Calculated properties

Crystal & Space group & Case & Theory & Remark & Result & observed \\
\hline
CrPd4Cu & No. 123 & - & DFT-r2SCAN & - & field gradient Vzz (Cr) 1.16 ×10²¹ V/m²; field gradient's asymmetry (Cr) 0.00; quadrupole coupling size (Cr) 4.20 MHz; highest NQR line (Cr) 2.10 MHz; field gradient Vzz (Cu) -0.92 ×10²¹ V/m²; field gradient's asymmetry (Cu) 0.00 & - \\
Ba2TiGe2O8 & No. 100 & (110) slab, a half-occupied layer of O termination above Ti2O2, from the bulk band edges & DFT-r2SCAN & - & surface electron affinity 3.3 eV & - \\
half-Heusler MnNiSb & F-43m & - & DFT-r2SCAN & - & volume 17 Å³ per atom & volume 17.16 Å³/atom (diffraction) \\
SrAg2Sn2 & No. 129 & - & DFT-r2SCAN & - & interband ε2 (3 eV) 11; interband ε2 (5 eV) 5.0 & - \\
Co4Sb3AsS4 & No. 1 & - & DFT-PBEsol & doubtful & hole mass (harmonic mean over directions) 0.554 m_e & - \\
wurtzite-stannite Cu2MgSiSe4 & - & - & r2SCAN+SOC & - & undoped carriers of each sign (900 K) 1.2e+16 per cm³ & - \\
ThCoGa4 & No. 63 & - & DFT-r2SCAN & - & quadrupole coupling size (Co) 25.0 MHz; highest NQR line (Co) 5.34 MHz & - \\
SrCaPb & No. 62 & - & DFT-r2SCAN & - & bulk modulus 30 GPa & - \\
L12 NbRh3 (110) deposited on rhombohedral LaAlO3 (10-14) & - & - & r2SCAN+rVV10 & this method failed a lab check: work of separation & work of separation 2.39 J/m² & - \\
Pt9CuAl2 & No. 123 & - & DFT-r2SCAN & - & states at Fermi level with spin-orbit coupling 0.95 per eV per atom; cohesive energy with spin-orbit coupling 5.27 eV/atom & - \\
Nb3MnFe8 & No. 160 & - & DFT-r2SCAN & - & nearest neighbours (Fe–Fe) 2.41 Å; nearest neighbours (Nb–Fe) 2.78 Å; nearest neighbours (Mn–Fe) 2.83 Å & - \\
La3Ag & No. 123 & (100) slab, a half-occupied layer of La termination above LaAg & DFT-r2SCAN & - & work function 2.9 eV & - \\
Ca3Pt4Al4 & No. 217 & - & DFT-r2SCAN & - & colour CIELAB (L*) 84; colour CIELAB (a*) -3; colour CIELAB (b*) 14; colour CIELAB (C*) 14 & - \\
Ti3Te & P1 & Se substituting for Te, 1 in 8 & DFT-r2SCAN & - & substitution energy -1.0 eV & - \\
La4CoPdI2 & No. 10 & - & r2SCAN+rVV10 & - & reflectance (450 nm) 38 %; reflectance (550 nm) 35 %; reflectance (633 nm) 32 %; reflectance (650 nm) 32 % & - \\
Zr2IrAs & No. 11 & - & DFT-r2SCAN & - & colour CIELAB (L*) 74; colour CIELAB (a*) 1; colour CIELAB (b*) 1; colour CIELAB (C*) 1 & - \\